First-principles data

formula  space group  case  measured  functional  remark  result
SrPd3O4  Pm-3n, #223  hole-type charge carriers  -  r2SCAN + spin-orbit coupling  The undoped crystal's own electrons and holes change the coefficient by 10 μV/K or more up to 10²⁰ per cm³ at 300 K, up to 10²¹ at 600 K and up to 10²¹ at 900 K, and the second set's often at heavier doping and lower temperature too. Those values, of which some even have their sign reversed, hang on the overlap, and on giving electrons and holes the same relaxation time. r2SCAN can close a real gap  maximum PF/τ at 300 K 18 ×10¹⁰ W/(m K² s); maximum PF/τ at 600 K 30 ×10¹⁰ W/(m K² s); maximum PF/τ at 900 K 27 ×10¹⁰ W/(m K² s)
CaPdF6  Fm-3m, #225  -  -  evGW0@PBEsol  -  calculated lowest direct bandgap 6.774 eV
CsLiIn2Cl8  R-3  -  -  r2SCAN+rVV10  -  in-plane (ab) electron effective mass 0.60 m0; electron effective mass along the c axis 0.72 m0
corundum-type Co4Nb2O9  -  -  bulk modulus 158.2 GPa (equation-of-state fit to high-pressure cell volumes)  r2SCAN+U  -  calculated hydrostatic deformation potential of the lowest direct gap (dE/d ln V) 2.54 eV; slope of ln(magnetic moment) vs. ln(volume) 0.11; bulk modulus 174 GPa
RaAg2SiSe4  I222  (100) surface, 10.3 Å film  -  HSE06  doubtful: the cells may differ in a second way, such as a distortion that only some of them made, so their differences needn't come from the stated change  surface ionization energy 5.29 eV
Na2AgPdCl6  P1, #1  -  -  r2SCAN  -  Ag 4d electron count per atom (filled states) 9.8; Ag 4d-band center vs. VBM (occupied states) -2.81 eV; Pd 4d electron count per atom (filled states) 8.5; Pd 4d-band center vs. VBM (occupied states) -3.23 eV; Cl 3p electron count per atom (filled states) 5.5; Cl 3p-band center vs. VBM (occupied states) -2.90 eV
ZrTaV2Se6  P3, #143  -  -  r2SCAN+rVV10  -  V/N 20.8 A^3/atom
Ag2SiO3  P212121  -  density 6070 kg/m³ (orthorhombic)  r2SCAN+rVV10  -  density 6.11 g cm⁻³; signed distance to the hull of all other phases (positive above) 9 meV atom⁻¹; E_coh 4.88 eV/atom